First-principles data

Formula; Symmetry; System; measured; Functional; Result
Mg3BN3; P4/mmm, No. 123; ε_biax = -1% in the (001) plane; Mg3BN3 (hexagonal, Mg3BN3(I), low-pressure phase, P63/mmc): density 2.4 g/cm³ (calculated from lattice parameters); DFT (r2SCAN); "lattice constant a 3.046 Å; lattice constant c 7.876 Å; density 2.857 g/cm³; mean distance to the nearest neighbour 1.749 Å; shortest distance from N to its first shell of neighbours 1.339 Å; longest distance from N to its first shell of neighbours 2.154 Å"
LaNi2P2; I4/mmm, No. 139; -; -; DFT (r2SCAN); "field gradient Vzz (La) 0.35 ×10²¹ V/m²; field gradient's asymmetry (La) 0.00; quadrupole coupling size (La) 1.75 MHz; highest NQR line (La) 0.374 MHz; field gradient Vzz (Ni) 1.70 ×10²¹ V/m²; field gradient's asymmetry (Ni) 0.00"
BaYCuSe3; Cmcm; -; -; DFT (r2SCAN); volume 25.9 Å³/atom
Ni2IrSi; Fmmm, No. 69; -; -; DFT (r2SCAN); "permittivity at 633 nm (ε1) 2.4; permittivity at 633 nm (ε2) 26"
Sr2(SeO4)F2; C2/c, No. 15; negative charge carriers (e⁻); -; HSE06 + spin-orbit coupling; "Seebeck coefficient at 600 K (doping 1e+18 per cm³) -516 μV/K; Seebeck coefficient at 600 K (doping 1e+19 per cm³) -320 μV/K; Seebeck coefficient at 600 K (doping 1e+20 per cm³) -142 μV/K; Seebeck coefficient at 600 K (doping 1e+21 per cm³) -35 μV/K"
SrTe2; Pnma; -; -; r2SCAN+rVV10; "energy above hull 33 meV/atom; cohesive energy 3.64 eV/atom; density 5.76 g/cm³; formation energy with spin-orbit coupling -1.322 eV/atom"
C12H13ClN2O3; P2_1, No. 4; -; -; r2SCAN+rVV10; "field gradient Vzz (Cl) 39.9 ×10²¹ V/m²; field gradient's asymmetry (Cl) 0.08; quadrupole coupling size (Cl) 78.9 MHz; highest NQR line (Cl) 39.5 MHz"
Sr2Zn3Ge; Fmmm, No. 69; -; -; DFT (r2SCAN); "width of hyperbolic range 0.00 eV; mean interband ε2 from 800 to 2500 nm 38"
TaTe2; R-3c, No. 167; -; TaTe2 (C2/m): volume 26.32 Å³/atom (diffraction); optB86b-vdW; volume 28.1 Å³/atom
Ti4Mo2CoNi; I4/mmm, No. 139; -; -; DFT (r2SCAN); volume 14.4 Å³/atom
C49 TiSi2; -; -; -; DFT (r2SCAN); "states at the Fermi level per eV per atom of its element (Ti 3d) 0.52; states at the Fermi level per eV per atom of its element (Si 3p) 0.073"
La2Cu3Ga2; C2/m, No. 12; -; -; DFT (r2SCAN); "electrons per atom (filled shells, La 5d) 2.1; band centre from the Fermi level (filled shells, La 5d) -2.00 eV; electrons per atom (filled shells, La 4f) 0.2; band centre from the Fermi level (filled shells, La 4f) -1.49 eV; electrons per atom (filled shells, Cu 3d) 9.7; band centre from the Fermi level (filled shells, Cu 3d) -3.16 eV"